DFT results

* YAlN2 [P3m1], +2% biaxial strain in the (0001) plane: PBEsol V/N 14.3 Å3/atom
* MgPd₂Sn₂ [P-3m1, #164]: PBEsol V/N 19.4 Å3/atom
* CsCl-type ruthenium aluminide: PBEsol V/N 13.2 Å3/atom [measured: volume 13.39 Å³/atom (diffraction)]
* rock-salt LaS [Fm-3m], -0.8% biaxial strain in the (001) plane: PET-OMat-S (machine-learned potential) V/N 25.0 Å3/atom [measured: unstrained LaS (Fm-3m): volume 24.24 Å³/atom (diffraction)]
* NaPt3O4 [Pm-3n]: r2SCAN V/N 11.6 Å3/atom [measured: volume 11.51 Å³/atom (diffraction)]
* CuIn₅Te₈ [C2, #5]: PET-OMat-S+D3(BJ) (machine-learned potential) V/N 33.4 Å3/atom
* LaScP₂ [P4/mmm, #123]: r2SCAN V/N 23.8 Å3/atom
* GaGeSe [R-3m, #166]: r2SCAN+rVV10 V/N 24.0 Å3/atom
* SnAsI [Pnma]: rev-vdW-DF2 V/N 33.9 Å3/atom
* SrPb₂NiO₆ [R3, #146]: r2SCAN+U V/N 13.6 Å3/atom
* CeRu₂Ge₂ [I4/mmm, #139]: r2SCAN V/N 18.2 Å3/atom
* B1 cesium hydride: PBEsol V/N 30.6 Å3/atom [measured: volume 32.40 Å³/atom (diffraction)]